Boltzmann equation in r²SCAN+rVV10 predicts that ordered Sn₀.₅Ge₀.₅Te (space group R3m, #160) (temperature: 300) has a direction-averaged lattice contribution to the thermal conductivity at 300 K from Boltzmann transport theory at the r2SCAN level of 1.81 W/(m·K), a smallest principal value of the lattice thermal conductivity tensor at 300 K from the Boltzmann transport equation with r²SCAN of 1.43 W/(m·K), a κ_L,max/κ_L,min at 300 K (r2SCAN, BTE) of 1.41, a mean phonon Γ/ω at 300 K (r2SCAN BTE) of 2.77 % and a ratio of coherence conductivity κ_c to total lattice thermal conductivity κ_L at 300 K (BTE with the r2SCAN functional) of 7.64 %.
Boltzmann equation in r²SCAN gives AlSnSbO₆ (space group P312, #149) (temperature: 300) a direction-averaged lattice contribution to the thermal conductivity at 300 K from Boltzmann transport theory at the r2SCAN level of 26.42 W/(m·K), a r2SCAN phonon thermal conductivity κ_ph in the direction of poorest heat conduction at 300 K of 24.9 W/(m·K), a κ_L,max/κ_L,min at 300 K (r2SCAN, BTE) of 1.18, a mean phonon Γ/ω at 300 K (r2SCAN BTE) of 0.66 % and a ratio of coherence conductivity κ_c to total lattice thermal conductivity κ_L at 300 K (BTE with the r2SCAN functional) of 0.70 %.
Boltzmann equation in r²SCAN+rVV10 gives ScSbTe3 (space group C2/c) (temperature: 300) a direction-averaged lattice contribution to the thermal conductivity at 300 K from Boltzmann transport theory at the r2SCAN level of 1.34 W/(m·K), a smallest principal value of the lattice thermal conductivity tensor at 300 K from the Boltzmann transport equation with r²SCAN of 0.99 W/(m·K), a κ_L,max/κ_L,min at 300 K (r2SCAN, BTE) of 1.58, a mean phonon Γ/ω at 300 K (r2SCAN BTE) of 1.93 % and a ratio of coherence conductivity κ_c to total lattice thermal conductivity κ_L at 300 K (BTE with the r2SCAN functional) of 8.44 %.
Boltzmann equation in r²SCAN predicts that low-temperature monoclinic BaBiO3 (space group P21/c) (temperature: 300) has a direction-averaged lattice contribution to the thermal conductivity at 300 K from Boltzmann transport theory at the r2SCAN level of 1.12 W/(m·K), a smallest principal value of the lattice thermal conductivity tensor at 300 K from the Boltzmann transport equation with r²SCAN of 1.02 W/(m·K), a κ_L,max/κ_L,min at 300 K (r2SCAN, BTE) of 1.20, a mean phonon Γ/ω at 300 K (r2SCAN BTE) of 7.63 % and a ratio of coherence conductivity κ_c to total lattice thermal conductivity κ_L at 300 K (BTE with the r2SCAN functional) of 44.92 %. In experiments on BaBiO3 (C2/m), the thermal conductivity is 1.6 W/(m K) (295 K).
Boltzmann equation in r²SCAN+rVV10 predicts that CdP (space group Pbca, #61) (temperature: 300) has a direction-averaged lattice contribution to the thermal conductivity at 300 K from Boltzmann transport theory at the r2SCAN level of 2.29 W/(m·K), a smallest principal value of the lattice thermal conductivity tensor at 300 K from the Boltzmann transport equation with r²SCAN of 2.01 W/(m·K), a κ_L,max/κ_L,min at 300 K (r2SCAN, BTE) of 1.27, a mean phonon Γ/ω at 300 K (r2SCAN BTE) of 1.78 % and a ratio of coherence conductivity κ_c to total lattice thermal conductivity κ_L at 300 K (BTE with the r2SCAN functional) of 4.91 %.
Boltzmann equation in r²SCAN gives AuAlO2 (space group R-3m) (temperature: 300) a direction-averaged lattice contribution to the thermal conductivity at 300 K from Boltzmann transport theory at the r2SCAN level of 38.87 W/(m·K), a smallest principal value of the lattice thermal conductivity tensor at 300 K from the Boltzmann transport equation with r²SCAN of 35.23 W/(m·K), a κ_L,max/κ_L,min at 300 K (r2SCAN, BTE) of 1.15, a mean phonon Γ/ω at 300 K (r2SCAN BTE) of 0.79 % and a ratio of coherence conductivity κ_c to total lattice thermal conductivity κ_L at 300 K (BTE with the r2SCAN functional) of 0.39 %.
Boltzmann equation in r²SCAN predicts that Cd₂ZnSe₂S (space group Imm2, #44) (temperature: 300) has a direction-averaged lattice contribution to the thermal conductivity at 300 K from Boltzmann transport theory at the r2SCAN level of 6.51 W/(m·K), a smallest principal value of the lattice thermal conductivity tensor at 300 K from the Boltzmann transport equation with r²SCAN of 6.09 W/(m·K), a κ_L,max/κ_L,min at 300 K (r2SCAN, BTE) of 1.11, a mean relative phonon linewidth at 300 K (r2SCAN) of 2.3 % and a r2SCAN coherence fraction κ_C/(κ_P + κ_C) at 300 K of 1.29 %.
Boltzmann equation in r²SCAN gives MnGeO₄ (space group Pmn2₁, #31) (remark: without scattering by spins) a direction-averaged lattice contribution to the thermal conductivity at 300 K from Boltzmann transport theory at the r2SCAN level of 37.28 W/(m·K).